| compound | symmetry | case | method | remark | highest phonon wavenumber at q = 0 (without LO–TO splitting) [cm⁻¹] | experiment |
|---|---|---|---|---|---|---|
| VPd | No. 51 | [100] axis strained uniaxially by +1.5% | GGA-PBEsol | without LO-TO splitting | 247 | - |
| LiSr2LaSe4 | No. 10 | - | PET-OMat-S (machine-learned potential) | without LO-TO splitting | 196 | - |
| Ni3AgAl4 | No. 123 | - | GGA-PBEsol | without LO-TO splitting | 369 | - |
| V2Ru | No. 123 | - | GGA-PBEsol | without LO-TO splitting | 323 | - |
| Cs2NaWF6 | Fm-3m | - | GGA-PBEsol | without LO-TO splitting | 519 | - |
| Sn3Ge2Pb7 | No. 8 | - | PET-OMat-S (machine-learned potential) | without LO-TO splitting | 178 | - |
| NdS2 | No. 14 | - | r²SCAN | without LO-TO splitting | 406 | - |
| Ir2InCd | No. 123 | - | r²SCAN | without LO-TO splitting | 196 | - |
| HfSi5C6 | No. 146 | - | PET-OMAD-S (machine-learned potential) | without LO-TO splitting | 847 | - |
| Ca4Mg4Fe3H22 | P-43m | - | r²SCAN | without LO-TO splitting | 1894 | - |
| YTaO4 | No. 125 | - | MACE-MPA-0+D3(BJ) (machine-learned potential) | without LO-TO splitting | 786 | YTaO4 (C2/c): highest zone-centre phonon 825 cm⁻¹ (powder, Raman at room temperature) |
| FeAl | P4/mmm | - | r²SCAN | without LO-TO splitting | 342 | - |
| Li2Mg2TlGaO6 | No. 5 | (001) plane strained biaxially by -0.75% | r²SCAN | without LO-TO splitting | 607 | - |
| MgSiO3 post-perovskite | Cmcm | - | rev-vdW-DF2 | without LO-TO splitting | 799 | MgSiO3 (R-3): highest zone-centre phonon 802 cm⁻¹ (powder, 293 K, Raman spectroscopy) |
| 2H-NbS2 | - | (0001) plane strained biaxially by +1.2% | rVV10 | without LO-TO splitting | 373 | unstrained NbS2 (3-layer polytype, R3m): highest zone-centre phonon 450 cm⁻¹ (Raman spectroscopy) |
| CrON | No. 12 | - | r²SCAN | without LO-TO splitting | 1150 | - |
| Mg2SnSiN4 | I-42m | - | r²SCAN | without LO-TO splitting | 779 | - |
| YAg6F12 | No. 148 | - | r²SCAN | has imaginary modes; without LO-TO splitting | 492 | - |
| chalcopyrite CuAlS2 | - | (110) plane strained biaxially by +3% | DFT-LDA | without LO-TO splitting | 427 | unstrained CuAlS2 (I-42d): highest zone-centre phonon 446 cm⁻¹ (single crystal, 300 K, Raman scattering) |
| AgBiOS | No. 129 | - | r²SCAN | has imaginary modes; without LO-TO splitting | 442 | - |
| epsilon-InSe | - | [0001] axis strained uniaxially by +1.6% | DFT-LDA | without LO-TO splitting | 231 | unstrained InSe (P-6m2): highest zone-centre phonon 226 cm⁻¹ (Raman scattering) |
| Ba3In2As4 | No. 12 | - | r2SCAN+rVV10 | without LO-TO splitting | 221 | - |
| V2W3CN4 | No. 156 | - | GGA-PBEsol | without LO-TO splitting | 721 | - |
| V2IrC | No. 160 | - | PET-OMat-S (machine-learned potential) | without LO-TO splitting | 725 | - |